First-principles data

Formula	Space group	Case	Functional	Cell volume per atom [Å3/atom]	experimental value
cubic zinc monosulfide	-	+1% uniaxial strain along [110]	DFT-LDA	18.5	unstrained ZnS (F-43m): volume = 20.51 Å³/atom (diffraction)
Pb<sub>3</sub>TiO<sub>5</sub>	P2<sub>1</sub>	-	r²SCAN	18.1	-
LiCdSb	F-43m	-	HSE	24.8	-
Ta<sub>2</sub>Pb	I4/mmm	-2.4% biaxial strain in the (110) plane	GGA-PBEsol	18.8	-
K<sub>3</sub>NdP<sub>2</sub>S<sub>8</sub>	P2<sub>1</sub>/c	-	r2SCAN+rVV10	25.7	volume = 26.24 Å³/atom (220 K, diffraction)
K<sub>3</sub>MoTe<sub>4</sub>	I-43m	-	MACE-MPA-0 (machine-learned potential)	40.0	-
Ag<sub>2</sub>ZnAl<sub>3</sub>	P4/mmm	-	r²SCAN	16.2	-
V2RhS4Se2	P3m1	-	r2SCAN+rVV10	19.0	-
Ba3Mg2As4	C2/m	-	SOGGA	28.4	-
CsYInTe3	P21/m	-	r2SCAN+rVV10	38.5	-
Cu4O3	I41/amd	-	r²SCAN	11.8	volume = 12.09 Å³/atom (diffraction)
NbFe<sub>2</sub>Al	P4/mmm	-	GGA-PBEsol	12.7	-